First-principles data

With HSE06, we obtain for YScAuAg (P4mm) an average DOS within approximately ±0.2 eV of the Fermi level of 0.554 states/eV per atom and a Fermi velocity averaged over the Fermi surface of 5.622 10⁵ m/s.
Calculations on YSi4B18C (C2/m, no. 12) with r2SCAN yield an effective mass of electrons of 0.59 mₑ.
With r2SCAN, we obtain for Sr2RhPt3As4 (P-4m2, no. 115) a real part of the dielectric constant at a wavelength of 633 nm of -4.8 and an ε″(633 nm) of 12.
Calculations on Sc6BiP2Te3 (C2/m, no. 12) with r2SCAN yield a Drude plasma energy ħΩ_p of 2.18 eV, an rms Fermi velocity ⟨v_F²⟩^(1/2) of 3.60 ×10⁵ m/s, a figure of merit ρ_0λ of 39.7 ×10⁻¹⁶ Ω m², a minimum unscreened plasma frequency of 1.65 eV, a largest principal value of ω_p of 2.95 eV and a figure of merit ρλ along the optimal transport axis of 21.5 ×10⁻¹⁶ Ω m².
Calculations on (NH4)2Nd2(CO3)(C2O4)3·2H2O (P-1, no. 2) with r2SCAN+rVV10 yield an atomic volume of 10 A^3/atom.
Calculations on V2Co9Al (P4/mmm) with r2SCAN yield an enthalpy of formation of -0.1 eV atom⁻¹.
Calculations on In4AlP4As (Imm2, no. 44) with PET-OMAD-S (machine-learned potential) yield a bulk modulus B_0 of 65 GPa.
With r2SCAN+rVV10, we obtain for C16H6CoN10 (P21/c, no. 14) an E_hull of 440 meV atom⁻¹, a cohesive energy of the solid of 5.44 eV atom⁻¹ and a density ρ of 1.62 g/cc.
Calculations on Mo3Ru (Pm-3n) with r2SCAN yield a g(E_F) of 1.00 per eV per atom.
Calculations on tetragonal diplatinum silicide with HSE06 yield a lowest ω_opt(Γ) (< 0 if imaginary) of 140.7 cm⁻¹.
With HSE06+SOC, we obtain for holes in Ba2In2O5 (P4/mmm) a S (300 K, doping 1e+18 cm⁻³) of 582 μV K⁻¹, a S (300 K, doping 1e+19 cm⁻³) of 384 μV K⁻¹, a S (300 K, doping 1e+20 cm⁻³) of 191 μV K⁻¹ and a S (300 K, doping 1e+21 cm⁻³) of 49 μV K⁻¹.
Calculations on BaLa2Mn6Si6 (I4/mmm, no. 139) with r2SCAN yield a Bader partial charge averaged over Ba sites of 1.27 e, a Bader partial charge averaged over La sites of 1.48 e, a Bader partial charge averaged over Mn sites of 0.40 e and a Bader partial charge averaged over Si sites of -1.10 e.
With dielectric-dependent PBE0, we obtain for amorphous Al0.6Y0.4O1.29N0.14 on GaN (remark: a learned potential made the glass) a calculated energy gap of the insulator of 5.719 eV.
Calculations on spinel CuRh2S4 (Fd-3m, no. 227) with PET-OMat-S (machine-learned potential) yield an atomic volume of 17 A^3/atom. Experimentally, CuRh2S4 (Fd-3m) has a volume of 16.76 Å³/atom (diffraction).
With r2SCAN, we obtain for CaC6 (P6/mmm, no. 191) a bulk modulus B_0 of 166 GPa. In experiments on CaC6 (rhombohedral, R-3m), the bulk modulus is 119 GPa (300 K, synchrotron x-ray diffraction in diamond-anvil cell).
Calculations on VPt (P4/mmm, no. 123) (-2% uniaxial strain along [001]) with PET-OMat-S (machine-learned potential) yield a lowest ω_opt(Γ) (< 0 if imaginary) of 171.2 cm⁻¹.
With SevenNet-0 (machine-learned potential), we obtain for Sn2GeC (I-42d, no. 122) a lowest ω_opt(Γ) (< 0 if imaginary) of 60.29 cm⁻¹.
Calculations on LiGd2SiB3O10 (Pc) with an estimate of Ce³⁺'s light (r2SCAN+U ΔSCF and a learned potential's force constants) yield an estimated Stokes shift for trivalent cerium of 0.19 eV and a predicted full width at half maximum of each of the two Ce³⁺ emission sub-bands at room temperature of 190 meV.
With r2SCAN, we obtain for La2Zn6Ga3 (P-62m) a Bader partial charge averaged over La sites of 1.45 e, a Bader partial charge averaged over Zn sites of -0.16 e and a Bader partial charge averaged over Ga sites of -0.65 e.
With HSE06, we obtain for CaSc2O4 (Cmcm) a HSE06 bulk modulus of 160 GPa, a G_HSE06 of 89 GPa and a Young's modulus calculated with HSE06 of 225 GPa.
Calculations on wurtzite InAs (P63mc) (+2.25% shear strain between [0001] and [1-100]) with PET-OMat-S (machine-learned potential) yield an E_strained − E_unstrained of 0.949 meV atom⁻¹ and a shear stress component of 0.469 GPa.
With PBEsol, we obtain for Sc2Cu2GeSiSb2 (P-4m2, no. 115) an elastic constant C33 of 116.2 GPa, an elastic constant C44 of 54.22 GPa, a Poisson's ratio (Voigt–Reuss–Hill average) of 0.279, a polycrystalline longitudinal sound velocity of 4.861 km s⁻¹, a polycrystalline transverse sound velocity of 2.692 km s⁻¹ and a θ_D from the mean sound velocity of 342.5 K.
With r2SCAN, we obtain for Mn3Pd4Ga (I4/mmm, no. 139) a site-resolved magnetic moment (Pd) of 0.10 Bohr magnetons and a site-resolved magnetic moment (Ga) of -0.03 Bohr magnetons.
With r2SCAN, we obtain for Mg3Pt2Sn (Pmc21, no. 26) a Pt 5d electron count per atom (filled states) of 9.4, a platinum 5d band centre (filled states only, Fermi level at zero) of -3.47 eV, a Sn 5s electron count per atom (filled states) of 1.6, a tin 5s band centre (filled states only, Fermi level at zero) of -7.57 eV, a Sn 5p electron count per atom (filled states) of 3.1 and a tin 5p band centre (filled states only, Fermi level at zero) of -3.63 eV.